Mg2SiO4 (Pnma, Z = 4, diffraction) | experimental | cell volume 289.6 Å³, or 10.34 Å³ per atom
TiSe2 (1T, P-3m1, 3 atoms per cell, powder) | experimental | cell volume 65.08 Å³, or 21.69 Å³ per atom
KH5C6O6Cl2 (P21/c, 80 atoms per cell, 293 K, diffraction) | experimental | cell volume 978.7 Å³, or 12.23 Å³ per atom
YAuPb (MgAgAs type, F-43m, 12 atoms per cell, X-ray powder diffraction) | experimental | cell volume 304.7 Å³, or 25.39 Å³ per atom
YPd3S4 (cubic NaPt3O4 type, Pm-3n, Z = 2, 300 K, powder XRD) | experimental | cell volume 293 Å³, or 18.31 Å³ per atom
Al (Fm-3m, 4 atoms per cell, 298 K, 99.996% purity) | experimental | cell volume 66.41 Å³, or 16.60 Å³ per atom
NdClO (P4/nmm, 6 atoms per cell, diffraction) | experimental | cell volume 109.5 Å³, or 18.25 Å³ per atom
Tl3CoCl5 (I4/mcm, Z = 4, diffraction) | experimental | cell volume 1030 Å³, or 28.62 Å³ per atom
Li(SiRh)2 (P4/mbm, 10 atoms per cell, X-ray diffraction) | experimental | cell volume 133.8 Å³, or 13.38 Å³ per atom
MnS (γ, wurtzite, P63mc, 4 atoms per cell, X-ray powder diffraction) | experimental | cell volume 88.4 Å³, or 22.10 Å³ per atom
Co2TiGa (Fm-3m, 16 atoms per cell) | experimental | cell volume 200.2 Å³, or 12.51 Å³ per atom
BaZrO3 (perovskite, Pm-3m, 5 atoms per cell) | experimental | cell volume 72.51 Å³, or 14.50 Å³ per atom